* Na3AsS4 [P-421c, tetragonal]: r2SCAN meta-GGA (remark: without LO-TO splitting) highest Γ-point phonon frequency 422 cm⁻¹
* argutite (GeO2), ε_biax = -3.6% in the (001) plane, all other strains zero: rigid-ion Morse (force field) (remark: without LO-TO splitting) highest Γ-point phonon frequency 1091 cm⁻¹ [measured: unstrained GeO2 (rutile-type, P42/mnm): highest zone-centre phonon 873 cm⁻¹ (300 K, micro-Raman spectroscopy)]